Simulation summary

As measured, Fe4Bi2O9 (Pbam) has a volume of 13.43 Å³/atom (diffraction). r2SCAN gives orthorhombic Fe4Bi2O9 in Pbam a mean atomic volume of 14 Å^3/atom. HSE06+SOC gives free holes in cubic KI in Fm-3m a peak relaxation-time-normalized power factor at 300 K of 8.7 ×10¹⁰ W/(m K² s), a peak relaxation-time-normalized power factor at 600 K of 22 ×10¹⁰ W/(m K² s) and a peak relaxation-time-normalized power factor at 900 K of 34 ×10¹⁰ W/(m K² s). r2SCAN+rVV10 predicts that rhombohedral In4ZnP4S in R3m has an E_hull of 38 meV per atom, an E_coh per atom of 3.39 eV/atom and a crystal density of 4.63 g cm⁻³. r2SCAN+rVV10 gives the B1 NdTe (100)/cubic ScAl3 (100) interface a W_sep of 1.31 J m-2, a shortest nearest-neighbour distance across the interface of 3.05 angstrom and a work function difference (NdTe minus ScAl3) of -1.45 eV. r2SCAN+rVV10 with HSE06 band edges gives Te_{Zn} in orthorhombic BeZnTe2 in Pmn21 a ZPL energy for hole capture by the -1 charge state of 1.32 eV, a reorganisation energy λ for hole capture by a centre of charge -1 of 0.72 eV, a mean energy of the phonons coupled to hole capture by a centre of charge -1 of 14 meV, a lower limit of the Huang-Rhys parameter for hole capture at q = -1 of 52.0, a classical nonradiative hole-trapping barrier (defect charge -1 before capture) of 0.13 eV and a PL peak position for radiative hole capture by the -1 charge state of 0.60 eV. M06-SX predicts that InAlB2P4 in Pmm2 has a calculated band gap of 1.1 eV. r2SCAN gives Pb_{In} in hexagonal InZr5 in P-62m (on 1 of 6 sublattice sites) a substitutional energy of 0.3 eV. r2SCAN+SOC predicts that electrons in Y2CrN4 in P21/m has a S (600 K, doping 1e+18 cm⁻³) of -667 μV/K, a S (600 K, doping 1e+19 cm⁻³) of -469 μV/K, a S (600 K, doping 1e+20 cm⁻³) of -273 μV/K and a S (600 K, doping 1e+21 cm⁻³) of -96 μV/K. r2SCAN+rVV10 gives hexagonal Ta6O19Te2 in P63/m (remark: elastically unstable) a stiffness matrix element C11 of 218 GPa, a stiffness matrix element C12 of 229 GPa, a stiffness matrix element C13 of 27.9 GPa, a stiffness matrix element C33 of 164 GPa and a stiffness matrix element C44 of 59.9 GPa. r2SCAN predicts that orthorhombic BiLa3O4Se3 in Amm2 has an average Bader volume per La atom of 20.0 Å^3, an average Bader volume per Bi atom of 19.1 Å^3, an average Bader volume per O atom of 14.3 Å^3 and an average Bader volume per Se atom of 31.0 Å^3. r2SCAN predicts that monoclinic Ga2Fe3Mn6Ti6Si in C2/m has a crystal density of 6.23 g cm⁻³, an E_coh per atom of 4.27 eV/atom and a DOS at the Fermi level of 0.71 per eV per atom. r2SCAN+rVV10 with HSE06 band edges predicts that N_{S} in monoclinic Ac3Si2S8I in C2/c (8f (0.15, 0.1, 0.85), growth conditions giving the lowest defect formation energy) (remark: further charges may be stable) has a formation energy with the Fermi level at midgap of 1.75 eV. r2SCAN+rVV10 with HSE06 band edges predicts that C2/c Ta2O5(100) on P2/c NiWO4(120) has a valence-band edge of Ta2O5 above that of NiWO4 of -1.04 eV and a conduction-band edge of Ta2O5 above that of NiWO4 of -0.244 eV. r2SCAN predicts that orthorhombic Ti2ZrSb3 in Pmc21 has an average Bader volume per Zr atom of 16.5 Å^3, an average Bader volume per Ti atom of 12.8 Å^3 and an average Bader volume per Sb atom of 31.4 Å^3. r2SCAN+rVV10 gives monoclinic HfY2Cs3S6 in C2/m a calculated E_g (with SOC) of 0.00 eV. r2SCAN predicts that Zr15N16 in P-1 has a stiffness matrix element C11 of 449 GPa, a stiffness matrix element C12 of 144 GPa, a stiffness matrix element C13 of 150 GPa, a stiffness matrix element C22 of 473 GPa, a stiffness matrix element C23 of 123 GPa and a stiffness matrix element C33 of 470 GPa.